Calculated properties

* CoSe2 [C2/m], (100) surface, 8.8 Å film: PBEsol+DMFT electronic specific heat coefficient 10.995 mJ/(mol K²)
* HfTiV3Mo2 [C2/m]: PBEsol+DMFT electronic specific heat coefficient 29.708 mJ/(mol K²)
* IrCo4 [C2/m], -2.4% axial strain along [100] at fixed cross-section: PBEsol+DMFT electronic specific heat coefficient 47.770 mJ/(mol K²)
* La2Cu2O5 [C2/m]: PBEsol+DMFT (remark: doubtful: the run may have ended in a false, metastable or unconverged electronic or spin state) electronic specific heat coefficient 20.430 mJ/(mol K²)
* Ba3CaRu2Se9 [P-3m1]: PBEsol+DMFT electronic specific heat coefficient 32.25 mJ/(mol K²)
* TiSn5In2O2 [I4/mmm]: PBEsol+DMFT electronic specific heat coefficient 14.85 mJ/(mol K²)
* HoRu2Si2 [I4/mmm]: PBEsol+DMFT electronic specific heat coefficient 5.605 mJ/(mol K²)
* WCr2PtC [P4/mmm], +1% biaxial strain in the (001) plane, other dimensions held: PBEsol+DMFT electronic specific heat coefficient 24.085 mJ/(mol K²)
* La3Ni2S6 [I4/mmm]: PBEsol+DMFT electronic specific heat coefficient 34.87 mJ/(mol K²)
* ZrRu7 [Fm-3m]: PBEsol+DMFT electronic specific heat coefficient 25.920 mJ/(mol K²)
* IrCoRhAl4 [Amm2]: PBEsol+DMFT electronic specific heat coefficient 7.672 mJ/(mol K²)
* TaV2Ga [P4/mmm]: PBEsol+DMFT electronic specific heat coefficient 7.736 mJ/(mol K²)
* Fe3Sn2 [R-3m]: PBEsol+DMFT electronic specific heat coefficient 121.45 mJ/(mol K²)
* LaRh2O6 [P-31m], -1.2% isotropic strain within the (10-10) plane: PBEsol+DMFT electronic specific heat coefficient 52.947 mJ/(mol K²)
* Zr2NiCu [P2_1/m], (001) surface plane, 5.9 Å thin film: PBEsol+DMFT electronic specific heat coefficient 11.480 mJ/(mol K²)
* LaRu2B2, (010)-oriented film, roughly 9 Å in thickness, outermost La sites occupied by Y: PBEsol+DMFT electronic specific heat coefficient 6.255 mJ/(mol K²)
* orthorhombic CaVO3 [Pnma], at 2 GPa: PBEsol+DMFT electronic specific heat coefficient 9.530 mJ/(mol K²); vs lab value: CaVO3 (Pnma): Sommerfeld coefficient 9.25 mJ/(mol K²) (below 20 K, by heat-pulse calorimetry, on a polycrystal)
* K2NiF4-type Sr2VO4: PBEsol+DMFT electronic specific heat coefficient 34.307 mJ/(mol K²)
* Co2N [Pnnm]: PBEsol+DMFT electronic specific heat coefficient 14.337 mJ/(mol K²)
* ZrPdSb [Pnma], (001) surface plane, 4.0 Å thin film: PBEsol+DMFT electronic specific heat coefficient 6.957 mJ/(mol K²)
* Ir8Rh2Co [C2/m], (001) surface plane, 5.8 Å thin film: PBEsol+DMFT electronic specific heat coefficient 69.23 mJ/(mol K²)
* CoIrSb2O8 [P-1]: PBEsol+DMFT electronic specific heat coefficient 17.98 mJ/(mol K²)
* V2IrC [R3m]: PBEsol+DMFT electronic specific heat coefficient 6.284 mJ/(mol K²)
* TiAuAl [I4mm]: PBEsol+DMFT electronic specific heat coefficient 4.473 mJ/(mol K²)
* TaNbSn4 [I422]: PBEsol+DMFT electronic specific heat coefficient 9.006 mJ/(mol K²)
* LuNb2Al4 [I4/mmm]: PBEsol+DMFT electronic specific heat coefficient 7.483 mJ/(mol K²)
* TiTe2 [P6_3/mmc]: PBEsol+DMFT electronic specific heat coefficient 3.942 mJ/(mol K²)
* TiVW2 [P4/mmm]: PBEsol+DMFT electronic specific heat coefficient 13.696 mJ/(mol K²)
* Fe2TeSeS2 [Pm]: PBEsol+DMFT electronic specific heat coefficient 1.848 mJ/(mol K²)
* Zr2Co2NiPd [C2/m]: PBEsol+DMFT electronic specific heat coefficient 20.730 mJ/(mol K²)
* TiTeH2 [R-3m], at the lattice parameters of HfTeH2: PBEsol+DMFT electronic specific heat coefficient 2.308 mJ/(mol K²)
* CrCoIr2 [P4/mmm]: PBEsol+DMFT electronic specific heat coefficient 23.020 mJ/(mol K²)